Experimental results

| formula | volume of the unit cell, experimental |
|---|---|
| DyS (cubic, Fm-3m, 8 atoms per cell) | 165.5 Å³, or 20.68 Å³ per atom |
| CrSe (NiAs type, P63/mmc, 4 atoms per cell) | 70.74 Å³, or 17.69 Å³ per atom |
| Pb7Cl2F12 (P-6, 21 atoms per cell, diffraction) | 363.7 Å³, or 17.32 Å³ per atom |
| PrBrH2 (R-3m, hexagonal axes, Z = 6) | 424.9 Å³, or 17.70 Å³ per atom |